{"formula": "KAuS5", "sg": "Ibam", "case": "(010) surface, ending in S over 2 S and AuS2, from the bulk band edges", "xc": "DFT-r2SCAN", "surface ionization energy [eV]": 6.11}
{"formula": "RbFe2SnBr8", "sg": "No. 1", "xc": "r²SCAN+U+rVV10 shifted to the HSE06 gap", "refractive index at long wavelengths": 1.99, "electronic permittivity": 3.96, "refractive index at 589 nm": 2.26, "birefringence at long wavelengths": 0.026, "birefringence at 589 nm": 0.060, "onset of direct absorption at 1 per μm [eV]": 2.11}
{"formula": "NiAuIn", "sg": "No. 74", "xc": "BLYP", "density of states within about 0.2 eV of the Fermi level [states/eV per atom]": 0.381}
{"formula": "K2TlAsF6", "sg": "No. 146", "xc": "MS-PBEl", "calculated smallest direct gap [eV]": 4.569}
{"formula": "NiGeSb", "sg": "R-3m", "xc": "DFT-PBEsol", "lowest optical phonon at the zone centre (negative if imaginary) [cm⁻¹]": 39.30}
{"formula": "YNbSn", "sg": "P4/nmm", "xc": "rev-vdW-DF2", "density of states within about 0.2 eV of the Fermi level [states/eV per atom]": 1.095}
{"formula": "CaPb2O2Cl2", "case": "Sn_Pb in a sheet, 1 in 10", "xc": "DFT-r2SCAN", "remark": "doubtful", "electron affinity [eV]": 2.98}
{"formula": "ScTiCo2", "sg": "No. 123", "xc": "DFT-r2SCAN", "magnetisation [T]": 0.22, "spin polarisation at Fermi level [%]": 62}
{"formula": "iron tribromide", "sg": "No. 148", "case": "at 0.5 GPa", "xc": "LDA+U", "net magnetic moment [μB/atom]": 0.00}
{"formula": "CdI2-type stannic selenide", "case": "temperature: 300", "xc": "Boltzmann equation in r²SCAN+rVV10", "mean lattice thermal conductivity at 300 K by the Boltzmann equation in r2SCAN [W/(m K)]": 6.98, "lattice thermal conductivity in its worst direction at 300 K by the Boltzmann equation in r2SCAN [W/(m K)]": 1.52, "ratio of the best direction's lattice thermal conductivity to the worst's at 300 K by the Boltzmann equation in r2SCAN": 6.40, "mean width of the phonons, as a share of their frequency, at 300 K by the Boltzmann equation in r2SCAN [%]": 1.54, "share of the lattice thermal conductivity that is tunnelling between modes at 300 K by the Boltzmann equation in r2SCAN [%]": 1.07, "expt.": "thermal conductivity = 6.9 W/(m K) (single crystal, in the basal plane, 300 K, laser flash)"}
{"formula": "K2GeAs2", "sg": "No. 72", "case": "Ni_Ge", "xc": "r²SCAN+rVV10 with HSE06 band edges", "transition level above valence band (+1/0) [eV]": 0.05, "transition level below conduction band (+1/0) [eV]": 1.53, "transition level above valence band (0/-1) [eV]": 0.97, "transition level below conduction band (0/-1) [eV]": 0.60, "transition level above valence band (-1/-2) [eV]": 1.46, "transition level below conduction band (-1/-2) [eV]": 0.12}
{"formula": "Sn2SeS", "sg": "Pmn21", "case": "electrons", "xc": "HSE06+SOC", "highest power factor over relaxation time (with a coefficient of at least 100 microvolt per K, 300 K) [×10¹⁰ W/(m K² s)]": 4.2, "highest power factor over relaxation time (with a coefficient of at least 100 microvolt per K, 600 K) [×10¹⁰ W/(m K² s)]": 42}
{"formula": "Mn(N2H5)Cl3·2H2O", "sg": "P21/c", "xc": "r²SCAN+U+rVV10", "formation energy [eV/atom]": -0.88}
{"formula": "Sr2YRhO6", "sg": "Fm-3m", "xc": "DFT-r2SCAN", "net magnetic moment [μB/atom]": 0.20}
{"formula": "NiSi on an AlGaSb2 (001) substrate", "xc": "DFT-r2SCAN", "interface energy [J/m²]": 1.21}
{"formula": "Ge4SeS3", "sg": "No. 2", "case": "S_Ge, site 2i at 0.24 0.86 0.37", "xc": "r²SCAN+rVV10 with HSE06 band edges", "zero phonon line (hole capture at charge -1) [eV]": 0.89, "relaxation energy (hole capture at charge -1) [eV]": 0.59, "mean phonon energy (hole capture at charge -1) [meV]": 14, "lower bound on the Huang Rhys factor (hole capture at charge -1)": 41.5, "classical barrier to nonradiative capture (hole capture at charge -1) [eV]": 0.04}
{"formula": "ZrSi2 (001)/In5Cl9 (01-12) interface", "xc": "r²SCAN+rVV10", "shortest distance across [Å]": 2.35, "interface dipole [eV]": -0.75}
{"formula": "Hf2PdCu3Al2", "sg": "No. 115", "xc": "DFT-r2SCAN", "states at the Fermi level per eV per atom of its element (Hf 5d)": 0.42, "states at the Fermi level per eV per atom of its element (Pd 4d)": 0.13, "states at the Fermi level per eV per atom of its element (Cu 3d)": 0.060, "states at the Fermi level per eV per atom of its element (Al 3p)": 0.18}
{"formula": "SrScO2", "sg": "No. 123", "xc": "r²SCAN+rVV10", "density [g/cm³]": 4.52, "energy above competing phases [meV/atom]": 114, "cohesive energy [eV/atom]": 6.10, "states at Fermi level [per eV per atom]": 0.14}
{"formula": "TiPdAu", "sg": "No. 107", "case": "-1% biaxial strain in the (110) plane", "xc": "DFT-r2SCAN", "lowest optical phonon at the zone centre (negative if imaginary) [cm⁻¹]": 128.6}
{"formula": "IrPdPt6", "sg": "No. 123", "xc": "DFT-r2SCAN", "permittivity at 633 nm (ε1)": -25, "permittivity at 633 nm (ε2)": 25}
{"formula": "La3CoAlS7", "sg": "No. 173", "xc": "DFT-r2SCAN", "electrons per atom (filled shells, S 3p)": 4.8, "band centre from the valence band top (filled shells, S 3p) [eV]": -2.33}
{"formula": "Rb2Co3S4(112) surface", "sg": "No. 72", "case": "outermost layer S, subsurface Rb", "xc": "DFT-r2SCAN", "filled surface states above valence top [eV]": 0.18, "tensile surface stress averaged over directions [N/m]": 0.3}
{"formula": "CuMg2Co3O8", "sg": "R3m", "xc": "r²SCAN+U and HSE06", "static dielectric constant": 14.5}
{"formula": "AgAl", "sg": "No. 187", "xc": "r²SCAN+rVV10", "calculated band gap [eV]": 0.00}
{"formula": "AgSeO3", "sg": "No. 11", "case": "+3% biaxial strain in the (001) plane", "xc": "DFT-HSE06", "lowest optical phonon at the zone centre (negative if imaginary) [cm⁻¹]": -257.9}
{"formula": "BaMnRhO6", "sg": "P312", "xc": "DFT-r2SCAN", "quadrupole coupling size (O) [MHz]": 3.27, "highest NQR line (O) [MHz]": 0.917}
{"formula": "Li3PaU2S6", "sg": "No. 12", "xc": "DFT-r2SCAN", "mean Bader charge (Li) [e]": 0.91, "mean Bader charge (Pa) [e]": 2.02, "mean Bader charge (U) [e]": 1.79, "mean Bader charge (S) [e]": -1.39}
{"formula": "MnC6O6N2H6S2F6", "sg": "P-1", "xc": "r²SCAN+U+rVV10", "mean electron effective mass [m_e]": 7.60}
{"formula": "2H β-gallium monoselenide", "case": "-2% uniaxial strain along [11-20]", "xc": "HSE06+D3", "volume [Å³/atom]": 24.8, "expt.": "unstrained GaSe (P63/mmc): volume = 24.24 Å³/atom (diffraction)"}
{"formula": "LaIr2Ga3", "sg": "No. 63", "xc": "DFT-r2SCAN", "states at the Fermi level [per eV per atom]": 0.43}
{"formula": "CuIn2SbF14", "sg": "No. 2", "xc": "HSE06+D3", "formation energy [eV/atom]": -2.23}